First-principles data

[HSE06+D3] 1T-PtS2 (P-3m1): volume per atom = 17.1 Å³ per atom; vs experiment: volume 18.26 Å³/atom (diffraction)
[rVV10] ZrSSe (#11), (100) plane strained biaxially by +1.5%: volume per atom = 25.3 Å³ per atom
[r²SCAN+U+rVV10] Bi2NiO5 (#2): volume per atom = 13.9 Å³ per atom
[DFT (r2SCAN)] Au2TiAl (#123): volume per atom = 16.5 Å³ per atom
[DFT (r2SCAN)] Ba4Mg3 (I4/mmm): volume per atom = 46.2 Å³ per atom
[DFT (r2SCAN)] LiAgIn2Se3Te (P1): volume per atom = 28.7 Å³ per atom
[DFT-LDA] Cd3HgS2Te2 (#156), uniaxial strain ε = +2% along [0001]: volume per atom = 29.1 Å³ per atom
[MACE-MPA-0 (machine-learned potential)] Cd2Sn2SSe3 (#25): volume per atom = 25.1 Å³ per atom